ordered Cd0.5Zn0.5S (No. 31), (110) facet, 13.7 Å thick layer by N12-SX => calculated smallest direct gap 2.880 eV
GaTe2Tl (No. 156) by HSE12s => calculated smallest direct gap 0.331 eV
AgAsCl6Fr2 (No. 225), (001)-plane biaxial strain: -2.4% by PBEsol => calculated smallest direct gap 2.134 eV
cubic Ba2BiO6Ta (No. 225) by PBEsol => calculated smallest direct gap 2.487 eV; vs experiment: Ba2BiO6Ta (R-3): band gap = 3.2 eV (film, 40 nm, optical absorption)
I2KTl (No. 166), at a pressure of 8 GPa by N12 => calculated smallest direct gap 2.973 eV
MgCd2S3 (Immm) by PBEsol => calculated smallest direct gap 0.643 eV
LiSe2Y (No. 156) by PBEsol => calculated smallest direct gap 2.619 eV
AlSe (No. 12) by B1WC => calculated smallest direct gap 2.899 eV
AsISr2 (No. 166) by r2SCAN => calculated smallest direct gap 1.961 eV
C4H10Se (P1) by DD-r2SCANH => calculated smallest direct gap 6.454 eV
In2Se5S (P1), +2% uniaxial strain along [001] by DD-r2SCANH => calculated smallest direct gap 1.669 eV
AtLi (No. 216) by HISS => calculated smallest direct gap 4.393 eV
F6LiTlZr (No. 149), (0001)-plane biaxial strain: +3% by r2SCAN => calculated smallest direct gap 6.059 eV
CsLiMgO2 (C2/m) by PBEsol => calculated smallest direct gap 3.673 eV
bcc Ar (Im-3m), at 2 GPa by HSE06+D3 => calculated smallest direct gap 10.57 eV; vs experiment: Ar (Fm-3m) at ambient pressure: band gap = 14.2 eV (exciton series limit in absorption and reflection)
Li2TlGaSe2Te2 (P1) by revPBE0 => calculated smallest direct gap 1.221 eV